Calculated properties

When C<sub>33</sub>H<sub>34</sub>BLiN<sub>2</sub>O<sub>6</sub> (#1) is calculated with r2SCAN+rVV10, the occupation n_2p per N atom is 2.9, the DOS-weighted average of E − E<sub>VBM</sub> over occupied N 2p states is -4.34 eV, the occupation n_1s per H atom is 0.7 and the DOS-weighted average of E − E<sub>VBM</sub> over occupied H 1s states is -5.33 eV. When Mg2RhAu4 (I4/mmm) is calculated with r²SCAN, the EFG tensor eigenvalue V<sub>zz</sub> for Mg is 1.82 ×10²¹ V/m², the Mg-site field-gradient asymmetry parameter is 0.86, the Mg quadrupolar coupling constant C<sub>Q</sub> (absolute value) is 8.76 MHz, the highest-frequency Mg NQR line is 2.37 MHz and the Rh-site field-gradient asymmetry parameter is 0.00. We ran r²SCAN on the (111) surface of Be3N2 (Ia-3) (ending in 3 Be over 3 Be and 6 Be, from the bulk band edges) and found that its VBM depth below vacuum is 4.7 eV. We ran r²SCAN on La3Ni2B2N3 (I4/mmm) (remark: metallic, and in good metals electrons carry most of the heat) and found that its electronic thermal conductivity from the Wiedemann–Franz law at 300 K is 26 W/(m·K), its ratio of bulk to shear moduli (K/G) is 2.13, its longitudinal wave velocity is 5.93 km s⁻¹, its transverse sound velocity is 3.18 km s⁻¹, its average elastic wave velocity v<sub>m</sub> is 3.56 km s⁻¹, its Θ<sub>D</sub> is 439 K and its minimum phonon thermal conductivity is 1.2 W/(m·K). As measured, it has a Debye temperature of 303 K (polycrystal, calorimetric, T^3 term of the normal-state heat capacity in 9 T). When Ag<sub>5</sub>CaSc<sub>4</sub> (#123) is calculated with r²SCAN, the maximum ρλ over the transport axes is 19.9 ×10⁻¹⁶ Ω m². We ran r2SCAN+U on FeGeO<sub>3</sub> clinopyroxene and found that its largest local spin moment inside an integration sphere is 3.49 μ_B. When Ti (10-11)/GeS (100) is calculated with r2SCAN+rVV10 with HSE06 band edges (remark: this method failed a lab check: a barrier's change between two metals on one substrate), the n-type SBH is 1.21 eV and the p-type SBH is 0.48 eV. We ran r2SCAN+rVV10 on N<sub>2</sub>Y<sub>3</sub> (#166) and found that its B<sub>0</sub> is 102 GPa. We ran r²SCAN on BaO<sub>6</sub>PtW (#149) and found that its EFG tensor eigenvalue V<sub>zz</sub> for O is 9.23 ×10²¹ V/m², its O-site field-gradient asymmetry parameter is 0.23, its O quadrupolar coupling constant C<sub>Q</sub> (absolute value) is 5.72 MHz and its highest-frequency O NQR line is 1.70 MHz. When AgCl<sub>5</sub>FeTl (#15) is calculated with r2SCAN+U+rVV10, the distance to the convex hull is 33 meV/atom, the volumetric mass density is 4.11 g/cc and the ΔH<sub>f</sub> (incl. SOC) is -0.938 eV/atom. When SeZr<sub>2</sub> (#58) (calculated at 300 K) is calculated with r²SCAN, the median free path ℓ of the phonons that carry heat is 28 nm, the median group velocity v<sub>g</sub> of the heat carriers is 2.4 km s⁻¹ and the median relaxation time of heat-carrying phonons is 12 ps. We ran r²SCAN on Hf2InC MAX phase (P63/mmc) and found that its magnetization M is 0.0 μB per atom. We ran r²SCAN on Pt5Cu (C2/m) and found that its B<sub>0</sub> is 253 GPa. We ran r²SCAN on BeCd<sub>2</sub>O<sub>3</sub> (#36) and found that its switching energy barrier ΔE (upper limit) is 74.5 meV/atom, its potential-well depth of the polar phase (upper limit) is 74.5 meV/atom and its total-energy difference E(nonpolar reference) − E(polar) is 74.5 meV/atom. When La2Pt4ZnAs3 (P-4m2) is calculated with r²SCAN, the Zn quadrupolar coupling constant C<sub>Q</sub> (absolute value) is 0.526 MHz and the highest-frequency Zn NQR line is 0.158 MHz. When BiSe<sub>2</sub> (#12) is calculated with r2SCAN+rVV10 and r2SCAN, the position of the strongest Raman peak is 181 1/cm, the integrated intensity of the strongest Raman line as a percentage of the total is 39, the Raman efficiency of the strongest peak is 35000 ×10⁻⁹ per cm per sr, the Raman efficiency (total) is 91000 ×10⁻⁹ per cm per sr and the directionally averaged high-frequency permittivity is 14.96. We ran r²SCAN on Au<sub>4</sub>BiCa<sub>5</sub> (#123) and found that its unscreened Drude plasma energy is 5.84 eV, its minimum Drude plasma frequency over polarization directions is 3.64 eV, its first (lowest) plasmon energy is 10.83 eV, its LSPR quality factor −ε′/ε″ (λ = 633 nm) is 0.90, its opaque-surface solar absorptance α<sub>sol</sub> is 30 % and its luminous transmittance T<sub>lum</sub> for a 10 nm thin film is 50 %. When AgMg2InSe4 (Cm) is calculated with perturbation theory (r2SCAN), the ion-clamped dielectric constant passed to AMSET is 5.9. When Sc<sub>2</sub>Se<sub>3</sub> (#11) is calculated with HSE, the cell parameter a is 6.739 angstrom, the b-axis lattice constant is 3.861 angstrom, the lattice constant c is 9.755 angstrom, the volumetric mass density is 4.380 g/cc, the avg. NN distance r<sub>NN</sub> is 2.643 angstrom and the cell angle beta (conventional cell) is 102.5 °. Experiment gives Sc2Se3 (Sc2S3 type, orthorhombic, Fddd) a density of 4.55 g/cm³ (298 K). When GaLa<sub>12</sub>Ni<sub>23</sub>Rh<sub>36</sub> (#187) is calculated with r²SCAN, the B<sub>0</sub> is 175 GPa. We ran GGA-PBEsol on GaP (#187) and found that its DOS within ~0.2 eV of E<sub>F</sub> is 0.400 states/eV per atom, its Fermi velocity averaged over the Fermi surface is 10.64 10⁵ m/s, its G<sub>Hill</sub> is 30.42 GPa, its modulus of elasticity (Hill average) is 81.56 GPa, its energy relative to zinc blende is 481.5 meV/atom and its ν<sub>VRH</sub> is 0.341. Experimentally, GaP (F-43m) has a shear modulus of 55.3 GPa (isotropic average of measured elastic constants) and a Young's modulus of 140 GPa. Experimentally, GaP (zincblende, F-43m) has a Poisson's ratio of 0.307. When Co<sub>3</sub>Sc<sub>2</sub>Ti (#65) is calculated with r²SCAN, the occupation n_3d per Sc atom is 2.0, the mean energy of the filled scandium 3d states measured from the Fermi level is -1.93 eV, the occupation n_3d per Ti atom is 2.9, the mean energy of the filled titanium 3d states measured from the Fermi level is -2.02 eV, the occupation n_3d per Co atom is 7.9 and the mean energy of the filled cobalt 3d states measured from the Fermi level is -1.98 eV. We ran PET-OMat-S (machine-learned potential) on Cu<sub>4</sub>P<sub>5</sub>U<sub>2</sub> (#139) and found that its B<sub>0</sub> is 123 GPa. We ran r2SCAN with HSE06 band edges on V<sub>Hf</sub> in Hf<sub>3</sub>N<sub>2</sub>O<sub>3</sub> (#63) (4c site (0, 0.19, 0.25), most favorable growth conditions for this defect) and found that its E<sub>form</sub> (E<sub>F</sub> at midgap) is 6.68 eV. When Br<sub>8</sub>Na<sub>3</sub>NiTl<sub>3</sub> (#166) is calculated with r2SCAN+U+rVV10, the distance to the convex hull is 53 meV/atom, the volumetric mass density is 4.92 g/cc and the ΔH<sub>f</sub> (incl. SOC) is -1.146 eV/atom. We ran r²SCAN on Ga<sub>3</sub>Ru<sub>4</sub>Ta (#139) and found that its total DOS at the Fermi energy calculated with SOC is 0.47 per eV per atom. When mobile electrons in HfMg<sub>6</sub>O<sub>8</sub> (#225) is calculated with HSE06 with spin–orbit coupling, the Seebeck coefficient α for a doping density of 1e+18/cm³ at 900 K is -509 μV K⁻¹, the Seebeck coefficient α for a doping density of 1e+19/cm³ at 900 K is -313 μV K⁻¹ and the Seebeck coefficient α for a doping density of 1e+20/cm³ at 900 K is -136 μV K⁻¹. We ran HSEsol on CuLuSi (#186) ((0001)-plane biaxial strain: +3%) and found that its calculated band gap E<sub>g</sub> is 0.0 eV. When C<sub>3</sub>LuSc<sub>3</sub> (#161) is calculated with HSE06, on PBEsol's cells, the HSE06 bandgap deformation potential dE_g/dlnV is 3.92 eV and the pressure coefficient of the HSE06 band gap is -33.6 meV per GPa. We ran r²SCAN on ordered Mg<sub>0.5</sub>Zn<sub>0.5</sub>Pt (#123) and found that its heat of formation is -0.8 eV/atom. We ran r²SCAN on MgCoC (Cmmm) and found that its largest atomic magnetic moment is 0.98 μ_B, its saturation magnetic polarisation J<sub>s</sub> is 0.00 T, its abs(P(E<sub>F</sub>)) is 0.00 % and its lowest energy among non-FM spin configurations, referenced to FM is -6 meV per magnetic atom. We ran r2SCAN+D3(BJ) on N<sub>2</sub>Si (#205) (uniaxial strain ∥ [111]: +1%) and found that its energy relative to the unstrained structure is 2.001 meV/atom and its stress along the uniaxial loading direction (positive for tension) is 8.830 GPa.